First-principles data

crystal  symmetry  case  theory  remark  result  measured
ScRu2Al  Fm-3m  (311) surface  DFT-r2SCAN  -  electron work function 3.56 eV  -
hexagonal SnNb3S6  P6322, #182  -  HSE06 + spin-orbit coupling  -  undoped thermopower at 300 K with ∇T along a 11 μV/K; undoped thermopower at 600 K with ∇T along a 22 μV/K; undoped thermopower at 900 K with ∇T along a 32 μV/K; intrinsic Seebeck coefficient along the c axis at 300 K 24 μV/K; intrinsic Seebeck coefficient along the c axis at 600 K 47 μV/K; intrinsic Seebeck coefficient along the c axis at 900 K 70 μV/K  -
Li2NbI6  R-3  -  r2SCAN+rVV10  -  electron effective mass m_n* (density of states) 0.88 mₑ; effective DOS N_c (T = 300 K) 2.1e+19 cm^-3; separation between the lowest conduction band and the next one of the same spin 0.13 eV; spin splitting between the conduction band edges 0.57 eV; effective mass (holes) 3.3 mₑ; hole DOS mass m_dh 3.7 mₑ  -
orthorhombic CoRh4Pt5  Pmmm, #47  -  DFT-r2SCAN  metallic, and in good metals electrons carry most of the heat  ratio of bulk to shear moduli (K/G) 2.49; longitudinal sound velocity 4.81 km s⁻¹; transverse wave speed c_T 2.46 km s⁻¹; mean sound velocity v_m 2.76 km s⁻¹; Θ_D 338 K; amorphous limit of the lattice thermal conductivity 0.92 W/m-K  -
rhombohedral CuInXeBr4  R-3m, #166  -  r2SCAN+rVV10  -  density 3.92 g cm⁻³; E_compound − E_competing phases 124 meV per atom; cohesive energy per atom 2.39 eV per atom  -
Ag2HgGeS4  Pc  Ge on Hg's site  DFT-HSE06  further charges may be stable  (2+/0) CTL above the VBM 0.86 eV; (2+/0) CTL below the CBM 0.68 eV  -
tetragonal Zr2Al3  P4/m, #83  -  rSCAN  -  E_f -0.54 eV per atom  Zr2Al3 (orthorhombic Zr2Al3 type (oF40), Fdd2): formation enthalpy = -298 kJ/mol (298 K, solution calorimetry in liquid Al)
tetragonal ordered In0.8Ga0.2P  I-4, #82  -  PET-OMat-S (machine-learned potential)  -  lowest optical phonon frequency at Γ (imaginary shown as negative) 76.29 cm-1; directionally averaged lattice thermal conductivity κ_L at 300 K 35.56 W/m-K; lattice thermal conductivity perpendicular to the c axis at 300 K 35.88 W/m-K; c-axis lattice thermal conductivity at 300 K 34.93 W/m-K; Tr(κ_L)/3 at 300 K with zero isotopic mass variance 35.92 W/m-K  -
Y3Al4Ge2  C2/m  -  DFT-r2SCAN  -  interband contribution to ε_2 at 0.5 eV 22; interband contribution to ε_2 at 0.75 eV 18; interband contribution to ε_2 at 1 eV 22; interband contribution to ε_2 at 1.25 eV 28; interband contribution to ε_2 at 1.5 eV 29; interband contribution to ε_2 at 2 eV 24  -
monoclinic Sr2Hf3O8  C2/m, #12  Hf antisite on the Sr site  DFT-HSE06  further charges may be stable  (2+/0) CTL above the VBM 5.21 eV; (2+/0) CTL below the CBM 0.74 eV; (0/-) CTL above the VBM 5.33 eV; (0/-) CTL below the CBM 0.62 eV; (-/2-) CTL above the VBM 5.68 eV; (-/2-) CTL below the CBM 0.28 eV  -
P-3m1 La2O3(0001) on P21/m Zn3Mo2O9(001)  -  -  r2SCAN+rVV10  -  ideal work of separation (W_sep) 1.58 J/m²; shortest nearest-neighbour distance across the interface 1.88 Å; dipole potential step across the interface -1.12 eV  -
CeNpS3  Pnma  -  DFT-r2SCAN  -  net spin moment 0.00 μB/atom  -
tetragonal TlNpO3  P4/mbm, #127  -  DFT-HSE06  -  computed electronic band gap 2.44 eV  -
Ge4Te3Se  R3m  electrons  HSE06 + spin-orbit coupling  -  Seebeck coefficient S at T = 900 K and doping concentration 1e+18 cm⁻³ 98 μV/K; Seebeck coefficient S at T = 900 K and doping concentration 1e+19 cm⁻³ -118 μV/K; Seebeck coefficient S at T = 900 K and doping concentration 1e+20 cm⁻³ -176 μV/K; Seebeck coefficient S at T = 900 K and doping concentration 1e+21 cm⁻³ -125 μV/K  -
orthorhombic TiCu5  Cmmm, #65  -  DFT-r2SCAN  -  density of states within about 0.4 eV of the Fermi energy 0.685 states/eV per atom  -
cubic Cs2RbVBr6  Fm-3m, #225  -  r2SCAN+U+rVV10  -  principal EFG component V_zz at the Cs site 0.31 ×10²¹ V/m²; (V_xx − V_yy)/V_zz at the Cs site 0.00; magnitude of C_Q(Cs) 0.026 MHz; highest Cs NQR frequency 0.006 MHz; principal EFG component V_zz at the Rb site 0.00 ×10²¹ V/m²; principal EFG component V_zz at the V site 7.31 ×10²¹ V/m²  -
Zr2InC MAX phase(10-10)  P63/mmc, #194  -  DFT-r2SCAN  -  electron work function 3.71 eV  -
KTaS5  P21/c  F on S's site, site 4e at 0.45 0.08 0.05  r2SCAN with HSE06 band edges  -  number of singly occupied orbitals in the +1 charge state 0.00; number of singly occupied orbitals in the 0 charge state 1; number of singly occupied orbitals in the -1 charge state 0.00  -
ZnIn2S2Se2  P1  I substituting for Se (site 2 of 2), 1 in 10  DFT-r2SCAN  -  computed largest energy gap near the Fermi level 1.627 eV; computed E_LUMO − E_HOMO 0.000 eV  -
LiGdO2  Pnma  -  DFT-r2SCAN  -  E_f -3.07 eV per atom  -
tetragonal KTaN2(101)  I-42d, #122  -  DFT-r2SCAN  -  specific surface energy 1.61 J/m²  -
ML WSSe (S side down) contacted by NiTe2  -  -  r2SCAN+rVV10  -  work of separation without relaxation 0.294 J/m²; interlayer distance 3.455 Å; WF of the contact 4.656 eV; vacuum-level shift ΔE_vac upon sheet adsorption -0.667 eV  -
orthorhombic Cu2SiS3  Imm2, #44  conduction electrons  HSE06 + spin-orbit coupling  -  Seebeck coefficient S at T = 900 K and doping concentration 1e+18 cm⁻³ -633 μV/K; Seebeck coefficient S at T = 900 K and doping concentration 1e+19 cm⁻³ -456 μV/K; Seebeck coefficient S at T = 900 K and doping concentration 1e+20 cm⁻³ -263 μV/K; Seebeck coefficient S at T = 900 K and doping concentration 1e+21 cm⁻³ -101 μV/K  -
tetragonal AgZn2AlS4  I-42m, #121  T = 300 K  DFT-r2SCAN  -  κ_L 4.3 W/m-K; monoisotopic lattice thermal conductivity 4.4 W/m-K; κ_lat (grain size 100 nm) 2.2 W/m-K; lattice heat diffusivity 2.4 mm²/s; volumetric heat capacity at constant volume 1.81 MJ/(m³ K); anharmonic phonon line width in % of frequency (heat-capacity-weighted average) 2.0  -
hexagonal Nb4GaC3  P63/mmc, #194  -  DFT-r2SCAN  -  slope of ω(P) for the highest-energy phonon 3.1 cm-1/GPa; mode Grüneisen parameter γ of the highest optical phonon 1.08; lowest mode Grüneisen parameter γ_i, excluding modes below 50 cm-1 1.08; bulk modulus 230 GPa  -
CaWO4  I41/a  -  DFT-HSE06  -  E_f -2.67 eV per atom  formation enthalpy = -1684 kJ/mol (scheelite, 298 K)
rhombohedral Ca2Ti7O16  R-3, #148  T = 300 K  DFT-r2SCAN  -  cutoff frequency for 50% of the phonon heat transport in 100 nm grains 100 cm-1; cutoff frequency for 90% of the phonon heat transport in 100 nm grains 310 cm-1  -
orthorhombic CeRu2B2  Fddd, #70  -  DFT-r2SCAN  -  K 169 GPa  -
BaCaV2O7  C2  -  DFT-r2SCAN  -  E_f -3.00 eV per atom  -
C14 Laves phase TiCr2  -  substitutional Pt impurity at the Cr site (6-fold site), site fraction 1/24  DFT-r2SCAN  -  density of states within about 0.4 eV of the Fermi energy 0.722 states/eV per atom  -
monoclinic BaMg3Ga2  C2/m, #12  -  MS2  -  density 3.82 g cm⁻³; D(E_F) 0.45 per eV per atom  -
monoclinic Bi(TeO3)F  P21/m, #11  -  DFT-r2SCAN  -  minimum Te–O interatomic distance 1.87 Å; minimum Bi–F interatomic distance 2.17 Å  -